Simulation summary

As2Sn2Sr (C2/m, No. 12); r2SCAN+rVV10; volume 27.5 Å³/atom; vs observed: As2Sn2Sr (R3m): volume 27.27 Å³/atom (diffraction)